Compound & Space group & measured & Method & Remark & Result \\
\hline
largely disordered VZr/amorphous ZrO$_{2}$ interface & - & - & r2SCAN & a learned potential made the glass; this method failed its lab check & WF_eff 3.808 eV \\
Pt$_{2}$HfS$_{6}$ & P$\bar{3}$1m, trigonal & - & r2SCAN+rVV10 & - & shear modulus of elasticity 14 GPa; Young's modulus (Y) 38 GPa \\
K$_{2}$EuGeSe$_{5}$ & P2$_{1}$/c, monoclinic & band gap = 1.84 eV (monoclinic) & r2SCANh & - & theoretical minimum direct energy gap 1.20 eV \\
mercury polonide & Fm$\bar{3}$m, cubic & volume = 30.52 Å³/atom (diffraction) & r2SCAN+rVV10 & - & mean atomic volume 29.8 Å^3/atom \\
I4/mmm K2MgH4(001) on P42/mnm TiO2(100) & - & - & r2SCAN+rVV10 & - & work of separation per unit area 0.28 J m-2; shortest nearest-neighbor distance across the interface 2.73 Å; interface dipole -1.78 eV \\
Sc$_{4}$RuPd$_{2}$Zn & R$\bar{3}$m, rhombohedral & - & HISS+SOC & - & mean atomic volume 17.7 Å^3/atom \\
ordered Mg$_{0.6}$Hg$_{0.4}$Se & I$\bar{4}$m2, tetragonal & - & r2SCAN+SOC & The undoped crystal's own electrons and holes change the coefficient by 10 μV/K or more up to 10¹⁸ per cm³ at 900 K, and the second set's often at heavier doping and lower temperature too. Those values hang on the gap, and on giving electrons and holes the same relaxation time. r2SCAN usually makes a gap too narrow. HSE06 gives these bands a gap of 1.35 eV & intrinsic Seebeck coefficient along the a axis at 600 K -486 μV K⁻¹; intrinsic Seebeck coefficient along the a axis at 900 K -305 μV K⁻¹; undoped thermopower at 600 K with ∇T along c -828 μV K⁻¹; undoped thermopower at 900 K with ∇T along c -553 μV K⁻¹ \\
Li2ZrGeS4 & P2/m & - & r2SCAN & - & effective mass of electrons 0.60 mₑ \\